Formula; Symmetry; System; Method; V/N [Å^3/atom]; experiment
Cu3FeRh4O9; P-6m2; -; r²SCAN+U; 11.6; -
beta-Li2TiO3; C2/c; -; DFT-r2SCAN; 8.8; volume 8.86 Å³/atom (diffraction)
SrLa2MnO6; Cmcm; -; DFT-HSE06; 14.8; -
YPbGe; Pm; -; DFT-PBEsol; 24.0; -
CsBiMgBr6; P312; -; r²SCAN+rVV10; 39.3; -
Sn3O4; P21/c; -; optB86b-vdW; 16.5; -
AgCuZnTiSe4; I-4; -; PET-OMat-S (machine-learned potential); 24.1; -
NiCoS4; C2/m; -; r²SCAN+rVV10; 15.1; -
NaInGa4Se8; P-42m; -; BLYP; 30.4; -
GaAl2P3; P3m1; under biaxial strain of -3.6% in the (0001) plane; PET-MAD-S 1.6+D3(BJ) (machine-learned potential); 19.1; -
CaHf6TiCo6PtSb7As; R3m; -; DFT-r2SCAN; 19.2; -
Bi4Ge3O12; I-43d; -; optB86b-vdW; 15.4; volume 15.34 Å³/atom (diffraction)